Vanadium
First ionization potential: 6.75 eV

Chromium
First ionization potential: 6.77 eV

Manganese
First ionization potential: 7.43 eV

Iron
First ionization potential: 7.90 eV

Cobalt
First ionization potential: 7.88 eV

Nickel
First ionization potential: 7.64 eV

Copper
First ionization potential: 7.73 eV

Zinc
First ionization potential: 9.39 eV

Gallium
First ionization potential: 6.00 eV

Germanium
First ionization potential: 7.90 eV